crystal; space group; theory; result; lab value
Ta3VC2As2; P3m1; r2SCAN; bulk modulus 224 GPa; -
α-lithium antimonide; -; optB88-vdW; mean atomic volume 20.0 Å³ per atom; volume 19.88 Å³/atom (diffraction)
CuPN2; I-42d; HSE06; calculated energy band gap 3.25 eV; -
Ca2FePdN; P4/mmm; r2SCAN; "reflectivity (450 nm) 50 %; reflectivity (550 nm) 55 %; reflectivity (633 nm) 54 %; reflectivity (650 nm) 54 %"; -